We ran r2SCAN + spin-orbit coupling on tetragonal Tl₂NiBr₅ in I4mm and found that its Ni orbital moment for magnetization along the c axis is 0.035 μB and its orbital moment of Ni for a-axis magnetisation is 0.054 μB.

When monoclinic Fe(NH₃)₃F₃ in P2₁/c is calculated with r2SCAN+U+rVV10 shifted to the HSE06 gap, the static refractive index n(0) is 1.54, the ion-clamped dielectric constant is 2.37, the real refractive index (589 nm) is 1.56, the optical anisotropy Δn in the long-wavelength limit is 0.009, the birefringence (λ = 589 nm) is 0.008 and the V-number is 41.

We ran r²SCAN on TaNbRuRh in I-4m2 and found that its DOS(EF) (with SOC) is 1.04 per eV per atom and its E_coh with spin-orbit coupling is 6.66 eV/atom.

We ran r²SCAN on orthorhombic Sc₈InAl₂ in Immm and found that its resistivity–mean free path product along the worst axis is 104 ×10⁻¹⁶ Ω m².

When CuAlSeS in Cc is calculated with r²SCAN, the cV(298 K) is 0.442 kJ/(kg K).

When LuNiC2 in Amm2 is calculated with OFR2, the longitudinal sound speed cl is 5.84 km s⁻¹, the shear wave velocity is 3.36 km s⁻¹ and the Debye temperature is 490 K. In experiments on LuNiC2 (monoclinic CDW superstructure, Cm), the Debye temperature is 500 K (single crystal, calorimetric, low temperature specific heat).

When cubic GaV₄Te₈ in F4̄3m is calculated with r2SCAN+rVV10, the computed VBM-to-CBM gap of the insulating spin channel is 0.21 eV.

When Al on Be's site in Cd3BeTe4 in P-43m (in the growth that favours it most) is calculated with r2SCAN+rVV10 with HSE06 band edges, the defect formation energy of the +1 charge state for EF at the valence band edge is -1.12 eV, the defect formation energy of the 0 charge state for EF at the valence band edge is 0.96 eV and the defect formation energy of the -1 charge state for EF at the valence band edge is 3.27 eV.

We ran r²SCAN on hexagonal molybdic oxide (MoO₃) in P6/mmm and found that its C11 is 369 GPa, its C12 is 85.7 GPa, its C13 is 36.7 GPa, its C33 is 544 GPa and its C44 is 59.6 GPa.

When rhombohedral K₅AgAs₂ in R3̄m is calculated with r²SCAN (remark: without LO-TO splitting), the ω_max(Γ) is 208 1/cm.

We ran r2SCAN, intrinsic part, bands filled at 300 K on hexagonal Nb₃AsTe₃ in P6₃/m and found that its unconventional spin Hall conductivity (r²SCAN, spin polarisation along the spin flow) is 59 ħ/e S/cm and its spin Hall conductivity (r2SCAN) is -132 ħ/e S/cm.

When rhombohedral RhPt₄ in R3̄m is calculated with r²SCAN, the nearest-neighbour Rh–Pt distance is 2.72 angstrom and the smallest platinum–platinum separation d_min is 2.77 angstrom.

We ran r²SCAN on orthorhombic YRhCu in Cmcm and found that its unscreened Drude plasma frequency ħω_p is 4.65 eV, its minimum principal-axis bare plasma energy ħω_p,min is 4.06 eV, its lowest-energy plasmon is 9.24 eV, its solar absorptance of an opaque sample is 42 %, its fraction of daylight transmitted by a 10-nm-thick film is 24 % and its bandwidth of hyperbolic dispersion is 0.00 eV.

We ran r2SCAN+rVV10 on monoclinic Sn₄SiSe₆ in Cc and found that its E(VB) − E(VB−1) is 0.03 eV.

When monoclinic YSb₃S₆ in P2₁/m is calculated with r2SCAN+rVV10, the m*h,b is 0.76 m_e, the m*h (12° off [101̄]) is 1.1 m_e and the m*h (10° off [101]) is 1.7 m_e.

When vacancy-ordered double perovskite cesium hexabromoplatinate in Fm3̄m is calculated with r2SCAN+rVV10, the cesium phonon band centre is 59 1/cm, the platinum phonon band centre is 148 1/cm and the bromine phonon band centre is 114 1/cm.